Li3AuO3 (P42/mnm, tetragonal) by r2SCAN (remark: without LO-TO splitting) => highest-frequency Γ mode without LO–TO splitting 651 cm⁻¹
Ba3PbZr2O9 (P-3m1, trigonal) by MACE-MPA-0 (machine-learned potential) (remark: without LO-TO splitting) => highest-frequency Γ mode without LO–TO splitting 725 cm⁻¹
hcp Hf, +1% biaxial strain in the (10-10) plane, other dimensions held by r2SCAN (remark: without LO-TO splitting) => highest-frequency Γ mode without LO–TO splitting 87 cm⁻¹
PdSe2F (C2221, orthorhombic) by r2SCAN (remark: without LO-TO splitting) => highest-frequency Γ mode without LO–TO splitting 313 cm⁻¹
KO2 (C2/c, monoclinic) by r2SCAN (remark: has imaginary modes; without LO-TO splitting) => highest-frequency Γ mode without LO–TO splitting 1202 cm⁻¹; vs experimental value: KO2 (I4/mmm): highest zone-centre phonon 1141 cm⁻¹ (300 K, Raman)
C4H8N10S8 (P-1) by rVV10 (remark: without LO-TO splitting) => highest-frequency Γ mode without LO–TO splitting 3225 cm⁻¹
LaIrAuAl5 (Imm2) by PET-OMAD-S (machine-learned potential) (remark: without LO-TO splitting) => highest-frequency Γ mode without LO–TO splitting 442 cm⁻¹
Na2PdSe2 (Cmc21, orthorhombic) by r2SCAN (remark: without LO-TO splitting) => highest-frequency Γ mode without LO–TO splitting 237 cm⁻¹